DFT results

With isotropic Eliashberg theory in r2SCAN, we obtain for Nb₃B₄ (Immm) a superconducting temperature by isotropic Eliashberg theory in r2SCAN, with any correction for spin-orbit coupling of 0.2 K.
With PBEsol, we obtain for MgSc2ZrN4 (I-42m) a volume of 14 Å³ per atom.
Calculations on Y₃Mg₃Ir₂Zn (P6̄2m) with r2SCAN yield an elastic constant (C11) of 124 GPa, an elastic constant (C12) of 58.0 GPa, an elastic constant (C13) of 68.2 GPa, an elastic constant (C33) of 117 GPa and an elastic constant (C44) of 41.3 GPa.
With r2SCAN, we obtain for Cu3AuIn (Imma) a states at Fermi level with spin-orbit coupling of 0.26 per eV per atom.
Calculations on the Hf/InP (110) metal-semiconductor junction with r2SCAN with HSE06 band edges (remark: this method failed a lab check: a barrier's change between two contacts on one III–V crystal; this method failed a lab check: a barrier's change between two nitrides or other such compounds on Si or Ge) yield an electron barrier of 0.317 eV and a hole barrier of 1.02 eV.
With r2SCAN, we obtain for ErIr3B2 (P6/mmm) a field gradient's asymmetry (B) of 0.00.
With SG4, we obtain for Zn2ScGa3O8 (R-3m) a volume of 11 Å³ per atom.
Calculations on rock-salt silver monochloride (geometry optimized with r2SCAN) with RPA yield a cohesive energy of 2.56 eV per atom. Measurements on it find a cohesive energy of 533.3 kJ/mol (enthalpy of atomisation at 298 K).
Calculations on Mn₂P₅O₁₆ (P2/c) with r2SCAN+U shifted to the HSE06 gap yield a refractive index at 589 nm of 1.70, a birefringence at long wavelengths of 4.061, a birefringence at 589 nm of 0.495, an onset of direct absorption at 1 per μm of 0.29 eV, a calculated onset above band gap of 0.00 eV and an onset of direct absorption at 10 per μm of 0.38 eV.
With r2SCAN+rVV10, we obtain for a neutral Pt vacancy in Pt2Te3 (R-3m) (site 6c at 0 0 0.15, Pt-rich) a formation energy of 2.2 eV.
With r2SCAN, we obtain for epsilon-niobium(III) nitride a unscreened plasma energy of free electrons of 5.50 eV, a least unscreened plasma energy over polarisations of 5.32 eV, a lowest plasmon of 16.03 eV, a plasmonic quality −ε1/ε2 at 633 nm of 0.98, a sunlight absorbed by an opaque piece of 24 % and a daylight through a 10 nm film of 21 %. As measured, NbN (Fm-3m) has a plasma energy of 9.15 eV (film, Drude-Lorentz fit to a published dielectric function).
Calculations on La₂Ni₂Ag (P4/mbm) with r2SCAN yield a permittivity at 633 nm (ε1) of -6.7 and a permittivity at 633 nm (ε2) of 21.